First-principles data

When TiVB₂ (space group #38) (1 + 1 superlattice) is calculated with r2SCAN+rVV10 (remark: doubtful: it includes the strain energy of another functional's geometry), the heat of formation is -0.90 eV per atom.
When ordered Cd₀.₂Zn₀.₈S₀.₄Te₀.₆ (space group #8) is calculated with PET-OMAD-S+D3(BJ) (machine-learned potential), the heat of formation is -0.49 eV per atom.
When green phase BaDy₂CuO₅ is calculated with r2SCAN+D3, the heat of formation is -3.06 eV per atom.
When MgZrIn (space group #129) is calculated with rSCAN, the heat of formation is -0.17 eV per atom.
We ran r²SCAN on Fe₄CoPd₆Pt₇ (space group #25) and found that its heat of formation is -0.23 eV per atom.
When a random solid solution of Zr₀.₉₅Ce₀.₀₅O₂ (space group #14) is calculated with r²SCAN, the heat of formation is -3.73 eV per atom.
We ran LDA on BaSrSi (space group #216) and found that its heat of formation is -0.38 eV per atom.
We ran r2SCAN+rVV10 on K₂AgU₃Se₈ (space group #8) and found that its heat of formation is -1.32 eV per atom.
When MoCdInF₆ (space group #149) is calculated with HSE06, the heat of formation is -2.27 eV per atom.
When RhSiSe₃Cl (space group #12) is calculated with r2SCAN+rVV10, the heat of formation is -0.72 eV per atom.
We ran RPA@PBEsol on Ni₈N (space group #225) (spins ferromagnetic) (remark: doubtful: it includes the strain energy of another functional's geometry) and found that its heat of formation is 0.11 eV per atom.
When AgAuGa₂Te₈ (space group #2) is calculated with PBEsol, the heat of formation is -0.09 eV per atom.
We ran r2SCAN+D3(BJ)-ATM on MgCdZnS₃ (space group #8) and found that its heat of formation is -1.19 eV per atom.
When Sc3Co2 (space group C2/m) is calculated with r²SCAN, the heat of formation is -0.13 eV per atom.
We ran r²SCAN on Ir₃Si₂ (space group #164) and found that its heat of formation is -0.68 eV per atom.
When NaTl₂Al₃F₁₂ (space group #166) is calculated with r²SCAN, the heat of formation is -3.39 eV per atom.
We ran r2SCAN+rVV10 on Cu₂ZnI₄ (space group #63) and found that its heat of formation is -0.37 eV per atom.
When P₁₃C₂ (space group #166) is calculated with HSE06, the heat of formation is 0.88 eV per atom.
When Pd2PtCu5 (space group I4/mmm) is calculated with r²SCAN, the heat of formation is -0.12 eV per atom.
We ran vdW-DF2 on Y₄ScP₅ (space group #87) (remark: doubtful: it includes the strain energy of another functional's geometry) and found that its heat of formation is -1.67 eV per atom.
We ran r²SCAN on Ti₃Fe₂Sn₃ (space group #189) and found that its heat of formation is -0.18 eV per atom.
We ran HSE06 on Ca3Cu12MgO16 (space group Fm-3) and found that its heat of formation is -1.23 eV per atom.
When Ca₃PtAl₃Sn₂ (space group #189) is calculated with r²SCAN, the heat of formation is -0.73 eV per atom.
We ran r2SCAN+rVV10 on sodium potassium fluorosilicate (space group #62) and found that its heat of formation is -3.41 eV per atom.
We ran PBEsol on bismuth copper oxytelluride (space group #129) and found that its heat of formation is -0.58 eV per atom.
We ran r²SCAN on aluminum chloride oxide (space group #59) and found that its heat of formation is -2.61 eV per atom. In experiments on it, the formation enthalpy is -794.8 kJ/mol, or -2.746 eV/atom (powder, 298 K, solution calorimetry).
We ran r²SCAN on Re₈OsPt (space group #164) and found that its heat of formation is -0.12 eV per atom.
When Cu₃NbTe₂Se₂ (space group #35) is calculated with r²SCAN, the heat of formation is -0.49 eV per atom.
We ran PET-OMat-S (machine-learned potential) on Mo₃Rh₄Co (space group #35) and found that its heat of formation is -0.04 eV per atom.
When Sr₂MgAu₄Ge₃ (space group #115) is calculated with r²SCAN, the heat of formation is -0.58 eV per atom.
When MgSnP₂ (space group #122) is calculated with r²SCAN, the heat of formation is -0.41 eV per atom.
We ran TM on Ti₃Ni (space group #139) (remark: doubtful: it includes the strain energy of another functional's geometry) and found that its heat of formation is -0.04 eV per atom.